Calculated properties

orthorhombic Ir3Sr2As4 (Fmmm) / r2SCAN meta-GGA / unscreened plasma energy of free electrons: 2.13 eV / least unscreened plasma energy over polarisations: 1.93 eV / lowest plasmon: 16.77 eV / sunlight absorbed by an opaque piece: 59 % / daylight through a 10 nm film: 28 % / width of hyperbolic range: 0.00 eV
Ba5TeSe4 (Immm) / r2SCAN + SOC / undoped conductivity over relaxation time (900 K): 4e-05 ×10¹⁸ per Ω m s
Hf2NbC3 (P-3m1) / r2SCAN meta-GGA / resistivity rise at 300 K: 0.45 % per K / resistivity at 77 K: 2.7 μΩ cm / resistivity of 8nm wire along best of three axes at 300 K: 46 μΩ cm / current weighted mean free path at 300 K: 5.7 nm / Drude lifetime at 300 K: 8.0 fs / electronic thermal conductivity by Wiedemann Franz at 300 K: 28 W/(m K)
orthorhombic RhNiGe (Pnma) / r2SCAN meta-GGA / absorption of a small sphere in water (400 to 700 nm): 14 μm²/μm³ / absorption of a small sphere in water (700 to 1350 nm): 4.8 μm²/μm³
cesium(111) (Im-3m) on a gallium(100) (Cmce) substrate / r2SCAN+rVV10 / work of separation: 1.01 J/m² / shortest distance across: 3.62 Å / contact potential: -2.47 eV
rhombohedral Sn2Ni3Sc2 (R3m) / r2SCAN meta-GGA / shear modulus: 58.6 GPa / Young's modulus: 151 GPa / Poisson ratio: 0.29 / density: 7.14 g/cm³ / hydrostatic bulk modulus: 121 GPa / universal anisotropy index: 0.23
yttrium dihydride (110) (Fm-3m) on a tungsten trioxide (001) (P4/nmm) substrate / r2SCAN+rVV10 / shortest distance across: 2.19 Å / interface dipole: -4.34 eV
orthorhombic Al3Ni2La5 (Cmcm) / r2SCAN meta-GGA / resistivity times mean free path along worst axis: 35.4 ×10⁻¹⁶ Ω m²
Ba2Y2O5 (C2/m), O vacancy, site 2a at 0 0 0, in the growth that favours it most / r2SCAN with HSE06 band edges (remark: further charges may be stable) / formation energy with Fermi level at valence band top (charge +2): -5.59 eV / formation energy with Fermi level at valence band top (charge +1): -2.82 eV / formation energy with Fermi level at valence band top (charge 0): 0.96 eV
monoclinic tantalum triselenide (P2_1/m) / r2SCAN+rVV10 / states at the Fermi level: 0.24 per eV per atom
orthorhombic ZnHoCsTe3 (Cmcm), Li incorporated on the Zn sublattice (Li_Zn) / HSE06 hybrid DFT (remark: 4f levels left out) / transition level above valence band (0/-1): 0.04 eV / transition level below conduction band (0/-1): 2.03 eV
rhombohedral SnMgLa2O6 (R-3) / a hybrid's calculation of manganese's light (HSE06 ΔSCF on r2SCAN+U's structure, scaled to measurement) / energy of Mn²⁺'s emission: 1.65 eV
tetragonal Bi2Ba4O (I4mm) / r2SCAN+rVV10 / net magnetic moment: 0.00 μB/atom
tetragonal Ti3Si (P4_2/n), neutral Ti vacancy (V_Ti), at (0.03, 0.57, 0.25), Wyckoff 8g, in the Ti-rich regime / r2SCAN meta-GGA / formation energy: 2.93 eV
tetragonal Zn2Pt9Mg (P4/mmm) / r2SCAN meta-GGA / shear modulus: 78.4 GPa / Young's modulus: 211 GPa / Poisson ratio: 0.34 / density: 17.7 g/cm³ / hydrostatic bulk modulus: 225 GPa / universal anisotropy index: 0.68
cubic Mn3CaO4 (Pm-3m) / r2SCAN+U, Reuss's bound at 300 K / Reuss bulk modulus at 300 K by r2SCAN+U: 138.2 GPa